DFT results

When MgCd3Se2Te2 in #65 is calculated with GGA-PBEsol (remark: without LO-TO splitting), the highest zone-center phonon is 222 cm⁻¹. We ran GGA-PBEsol on SrAlGa4 in #191 (remark: without LO-TO splitting) and found that its highest zone-center phonon is 202 cm⁻¹. When Cr2AlN in #194 is calculated with PET-OMat-S (machine-learned potential) (remark: without LO-TO splitting), the highest zone-center phonon is 586 cm⁻¹. When hcp Ru in P63/mmc is calculated with rev-vdW-DF2 (remark: without LO-TO splitting), the highest zone-center phonon is 260 cm⁻¹. When γ-trisilicon tetranitride in #227 (uniaxial strain ∥ [001]: +0.8%) is calculated with GGA-PBEsol (remark: without LO-TO splitting), the highest zone-center phonon is 950 cm⁻¹. In experiments on unstrained Si3N4 (beta, P63/m), the highest zone-centre phonon is 1045 cm⁻¹ (ceramic, 300 K, micro-Raman). We ran PET-OMat-S (machine-learned potential) on BeMn2O3 in #44 (remark: not the ground state; without LO-TO splitting) and found that its highest zone-center phonon is 712 cm⁻¹. We ran GGA-PBEsol on Fe2As2O7 in #12 (remark: without LO-TO splitting) and found that its highest zone-center phonon is 849 cm⁻¹. When B2 MnPd in #221 ((110)-plane biaxial strain: +2%, cell clamped out of plane) is calculated with GGA-PBEsol (remark: not the ground state; without LO-TO splitting), the highest zone-center phonon is 200 cm⁻¹. We ran GGA-PBEsol on Ti2Fe3Al in #123 (remark: without LO-TO splitting) and found that its highest zone-center phonon is 381 cm⁻¹. When TiOs2Sn in Fm-3m is calculated with r²SCAN (remark: without LO-TO splitting), the highest zone-center phonon is 228 cm⁻¹. We ran GGA-PBEsol on ZrIrSb in #216 (remark: without LO-TO splitting) and found that its highest zone-center phonon is 203 cm⁻¹. When NaRuS2 in #164 is calculated with HSE (remark: without LO-TO splitting), the highest zone-center phonon is 325 cm⁻¹.